compound  space group  experiment  functional  result
Ba4SiGeTe8  Pm, monoclinic  -  GAM  theoretical energy gap 0.8 eV
cerium silver germanide CeAg2Ge2  I4/mmm, tetragonal  ordered moment 1.23 μB (for Ce, roughly, in an amplitude-modulated spin-density wave, at 1.5 K, by neutron diffraction, on a single crystal)  DFT (r2SCAN)  Ce magnetic moment 0.95 μB
Tl3Y(PO4)2  P-3m1, trigonal  -  r²SCAN shifted to the HSE06 gap  photon energy hν at the 1 per micron onset of direct absorption 4.68 eV; theoretical absorption onset relative to the band gap 0.10 eV; photon energy hν at the 10 per micron onset of direct absorption 4.91 eV; direct absorption coefficient at 589 nm 0.00 per μm; limiting efficiency of a 0.5-micrometre-thick solar cell based on the direct absorption spectrum 0.0 %
potassium hexafluorozirconate  C2/c, monoclinic  -  DFT (r2SCAN)  C44 18.5 GPa; C55 23.5 GPa; C66 20.1 GPa; C15 0.5 GPa; C25 -8.6 GPa; C35 -7.8 GPa